Crystal, Space group, Method, Remark, Highest-frequency Γ mode without LO–TO splitting [cm-1], expt.
Mg1 Mo2 O4, Fd-3m, r2SCAN+U, without LO-TO splitting, 617, -
pyrochlore Er2Sn2O7, -, DFT-r2SCAN, without LO-TO splitting, 758, highest zone-centre phonon = 751 cm⁻¹ (Raman)